When columbite MgNb₂O₆ is calculated with revPBE, the atomic volume is 11.9 Å³ per atom. Experiment gives it a volume of 11.31 Å³/atom (diffraction). When MgZnSi₂P₄ in I4̄, No. 82 is calculated with HSE06, the atomic volume is 20.0 Å³ per atom.